Sr(BF4)(PF6) [P-62m] / r2SCAN + SOC / valence spin splitting 0.00 meV / conduction spin splitting 0.00 meV
tetragonal NiPd4Au3 [I4/mmm] / r2SCAN / magnetisation 0.16 T / spin polarisation at Fermi level -27 %
trigonal Cd4Zn2Se5Te [P3m1], at 2 GPa / Stillinger-Weber (force field) / lowest optical phonon at the zone centre (negative if imaginary) 32.32 cm⁻¹
cubic Pd2MnSn [Fm-3m] / r2SCAN / rms displacement along one axis at 298 K (Pd) 0.116 Å / rms displacement along one axis at 298 K (Mn) 0.097 Å / rms displacement along one axis at 298 K (Sn) 0.097 Å
Fe4O4(AsO4)3 [P-43m] / r2SCAN+U / field gradient Vzz (Fe) 1.25 ×10²¹ V/m² / field gradient's asymmetry (Fe) 0.00 / field gradient Vzz (As) -3.17 ×10²¹ V/m² / field gradient's asymmetry (As) 0.00 / quadrupole coupling size (As) 23.8 MHz / highest NQR line (As) 11.9 MHz
hexagonal Hf3Ti2Pt3 [P63/mcm] / PBEsol / density of states within about 0.4 eV of the Fermi level 0.910 states/eV per atom
orthorhombic Bi4O4Se3 [Amm2], molybdenum atom occupying a bismuth lattice site (MoBi) / r2SCAN, against HSE06's band edges / peak of the defect's emission 0.29 eV / defect's classical barrier to capture 0.03 eV
monoclinic YPdCu [C2/m] / r2SCAN / permittivity at 633 nm (ε1) -1.1 / permittivity at 633 nm (ε2) 15
orthorhombic SrB2S4 [Cccm], at 300 K / r2SCAN / lattice thermal conductivity 8.7 W/(m K) / isotopically pure lattice thermal conductivity 9.0 W/(m K) / lattice thermal conductivity in 100 nm grains 6.2 W/(m K) / lattice thermal diffusivity 5.3 mm²/s / isochoric heat capacity 1.64 MJ/(m³ K) / heat capacity weighted anharmonic linewidth percent of frequency 1.3
orthorhombic Rb3(O2)2F [Immm] / HSE06 / sizes of the largest moments within atomic spheres (O) 0.34 μB
monoclinic Sr3BiP [P21/c] / r2SCAN + SOC / valence spin splitting 0.00 meV / valence spin splitting coefficient α 0.00 eV Å / conduction spin splitting 0.00 meV / conduction spin splitting coefficient α 0.00 eV Å
monoclinic RbAgCaCl4 [P21/m] / r2SCAN+rVV10 / electron mass (at 21° from [10−1]) 0.52 m_e / electron mass (across that direction) 0.48 m_e
olivine FePO4 [Pnma], at 300 K / r2SCAN+U / median free path (heat carriers) 45 nm / median speed (heat carriers) 3.5 km/s / median lifetime (heat carriers) 12 ps
orthorhombic Hf2ZrAlN [Cmcm] / r2SCAN / elastic constant (C44) 90.7 GPa / elastic constant (C55) 126 GPa / elastic constant (C66) 142 GPa
LaZn3Sb3 [P63/mmc] / r2SCAN+rVV10 / energy of formation -0.5 eV/atom
KBaRhO3 [C2/m] / r2SCAN shifted to the HSE06 gap / refractive index at 589 nm (along c) 1.99 / refractive index at 589 nm (along b) 2.44 / refractive index at 589 nm (perpendicular to the bc plane) 2.53
monoclinic NbS2I2 [C2/m] / r2SCAN+rVV10 / hole mass (along b) 1.5 m_e / hole mass (at 9° from [101]) 1.9 m_e / hole mass (at 7° from [10−1]) 7.8 m_e
trigonal CaAlSiH [P3m1] / r2SCAN / quadrupole coupling size (H) 0.031 MHz / highest NQR line (H) 0.023 MHz
beta-Ti3Au [Pm-3n] / PBEsol / density of states within about 0.2 eV of the Fermi level 0.941 states/eV per atom / shear modulus (Hill average) 80.05 GPa / Young's modulus (Hill average) 204.5 GPa / elastic constant C11 281.6 GPa / elastic constant C12 88.66 GPa / elastic constant C44 70.65 GPa
trigonal ordered Ba0.5Sr0.5CdOS [P3m1] / r2SCAN / volume 23 Å³/atom
cubic Nb3Pd [Pm-3n], on the lattice of V3Pd / r2SCAN / density of states within about 0.2 eV of the Fermi level 0.869 states/eV per atom
tetragonal ZrMoAl6 [P4/mmm] / r2SCAN / resistivity times mean free path along worst axis 34.2 ×10⁻¹⁶ Ω m²
Bi2SnTe4 [R-3m], (10-17) surface, ending in Te over Bi2SnTe2, from the bulk band edges / r2SCAN+rVV10 / surface ionization energy 4.7 eV
tetragonal ZrSnSi2O8 [I-4], -1.5% biaxial strain in the (001) plane / r2SCAN / median energy of the optical transitions 10.56 eV / energy relative to the unstrained cell 7.046 meV/atom / mean in-plane stress, positive in tension -7.461 GPa
zircon-type terbium vanadate / rev-vdW-DF2 / bulk modulus 136 GPa; vs lab value: bulk modulus = 122 GPa (zircon, powder, 300 K, high-pressure synchrotron XRD)
trigonal Mg3Nb6O11 [P-3m1] / r2SCAN / shear modulus 95.2 GPa / Young's modulus 246 GPa / Poisson ratio 0.29 / density 5.66 g/cm³ / hydrostatic bulk modulus 197 GPa / universal anisotropy index 0.09
monoclinic Ba6RhAu3 [P21/c] / r2SCAN / energy of formation -0.5 eV/atom
Cs2TiCl2F4 [C2/m] / r2SCAN+rVV10 / volume 23 Å³/atom
monoclinic In2Se5 [Cc] / r2SCAN+rVV10 and r2SCAN / elastic constant (C44) 7.1 GPa / elastic constant (C55) 6.7 GPa / elastic constant (C66) 10.4 GPa / elastic constant (C15) 0.3 GPa / elastic constant (C25) 1.4 GPa / elastic constant (C35) 2.2 GPa
cubic LaCuZnIn [F-43m] / r2SCAN / reflectance (450 nm) 47 % / reflectance (550 nm) 60 % / reflectance (633 nm) 68 % / reflectance (650 nm) 68 %
monoclinic ordered Na1.5Li0.5SrO2 [Cm], -1% biaxial strain in the (100) plane / HSE06 / calculated smallest direct gap 4.416 eV
trigonal TlVW2O8 [P-3m1] / r2SCAN+U / field gradient Vzz (W) 4.49 ×10²¹ V/m² / field gradient's asymmetry (W) 0.08